Compound  Symmetry  System  Theory  Remark  Result  measured
Ca2TlInBr5Cl  P1  -  GGA-PBEsol  -  softest optical mode frequency at q = 0 (negative if unstable) 35.84 cm⁻¹; average high-frequency dielectric constant 3.847; n_∞ (orientational average) 1.961  -
Mg2CoZn2Cu  C2/m  -  PET-OMat-S (machine-learned potential)  -  softest optical mode frequency at q = 0 (negative if unstable) 84.67 cm⁻¹  -
CsKIn2O2  Cm  sheared by +3.6% between the [001] and [010] axes  r²SCAN  -  softest optical mode frequency at q = 0 (negative if unstable) 54.14 cm⁻¹  -
Ta4TiC2N3  P3m1  -  GGA-PBEsol  -  softest optical mode frequency at q = 0 (negative if unstable) 65.77 cm⁻¹  -
In4GaP3As2  R3m  -1.5% [11-20] uniaxial strain  r²SCAN  -  softest optical mode frequency at q = 0 (negative if unstable) 34.61 cm⁻¹  -
KRbIn2As2O  Cm  sheared by +0.75% between the [010] and [100] axes  HSE  -  softest optical mode frequency at q = 0 (negative if unstable) 60.25 cm⁻¹  -
Pb4SSe2Te  P2/m  -  PET-OMat-S (machine-learned potential)  -  softest optical mode frequency at q = 0 (negative if unstable) -46.16 cm⁻¹  -
Sc4As3S  Cmmm  +2% biaxial strain in the (001) plane  r²SCAN  -  softest optical mode frequency at q = 0 (negative if unstable) 113.4 cm⁻¹  -
NiInCu2  I-4m2  cell parameters taken from NiAgCu2  MACE-MPA-0 (machine-learned potential)  -  softest optical mode frequency at q = 0 (negative if unstable) 113.2 cm⁻¹  -
In4BiSb3  P-43m  -  optB88-vdW  -  softest optical mode frequency at q = 0 (negative if unstable) 21.89 cm⁻¹  -
KYRuH6  F-43m  -  GGA-PBEsol  -  softest optical mode frequency at q = 0 (negative if unstable) 124.4 cm⁻¹; average high-frequency dielectric constant 5.405; n_∞ (orientational average) 2.325; optical birefringence (extraordinary minus ordinary) 0.000  -
CsGaCl3  Fm-3m  -  GGA-PBEsol  -  softest optical mode frequency at q = 0 (negative if unstable) 46.89 cm⁻¹  -
C10H12N2  Cc  under an applied pressure of 1 GPa  PET-OMat-S+D3(BJ) (machine-learned potential)  doubtful: it relaxed to a cell whose proportions differ from the given one's by over 8%  softest optical mode frequency at q = 0 (negative if unstable) 55.26 cm⁻¹  -
Mg3ZnSeTe3  Cm  +1.5% biaxial strain in the (100) plane, other dimensions held  GGA-PBEsol  -  softest optical mode frequency at q = 0 (negative if unstable) 40.15 cm⁻¹  -
rock-salt indium phosphide  -  biaxially strained by +1% in the (110) plane  r²SCAN  -  softest optical mode frequency at q = 0 (negative if unstable) 133.8 cm⁻¹  -
ordered Ba0.25Sr0.75O  Pm-3m  biaxially strained by +2% in the (001) plane  HSE  -  softest optical mode frequency at q = 0 (negative if unstable) 62.89 cm⁻¹  -
TiAuIn2  P4/mmm  -1.2% uniaxial strain along [001]  r²SCAN  -  softest optical mode frequency at q = 0 (negative if unstable) 56.22 cm⁻¹  -
Sc2InAlN4  P3m1  -  GGA-PBEsol  -  softest optical mode frequency at q = 0 (negative if unstable) 83.36 cm⁻¹; average high-frequency dielectric constant 6.438; n_∞ (orientational average) 2.537  -
niobium arsenide (NbAs)  P4/nmm  -  GGA-PBEsol  -  softest optical mode frequency at q = 0 (negative if unstable) 115.8 cm⁻¹; ab-plane electron-phonon resistivity at room temperature 19.52 μΩ·cm; c-axis resistivity due to electron-phonon scattering at room temperature 42.54 μΩ·cm; electron-phonon mass enhancement parameter λ 0.366; electronic mean free path at room temperature 7.705 nm  NbAs (I41md): resistivity 35 μΩ cm (single crystal, 300 K, electrical transport), resistivity 281 μΩ cm (polycrystal, 300 K, four-probe)
Cs2SeI4  I4/mmm  +3% biaxial strain parallel to (001), zero out-of-plane strain  GGA-PBEsol  -  softest optical mode frequency at q = 0 (negative if unstable) 17.48 cm⁻¹; average high-frequency dielectric constant 3.708; n_∞ (orientational average) 1.926  -
α-aluminum arsenate  -  biaxially strained by +1.5% in the (0001) plane  HSE  -  softest optical mode frequency at q = 0 (negative if unstable) 44.77 cm⁻¹  -
ordered Hf0.5Zr0.5S2  P2/m  -2% [010] uniaxial strain  SevenNet-0+D3(BJ) (machine-learned potential)  -  softest optical mode frequency at q = 0 (negative if unstable) 26.13 cm⁻¹  -
Cs2MgPbS4  I-42m  -  GGA-PBEsol  -  softest optical mode frequency at q = 0 (negative if unstable) 47.23 cm⁻¹; average high-frequency dielectric constant 5.005; n_∞ (orientational average) 2.237  -
BaLaNi2Bi2  P-3m1  -  GGA-PBEsol  -  softest optical mode frequency at q = 0 (negative if unstable) 19.63 cm⁻¹  -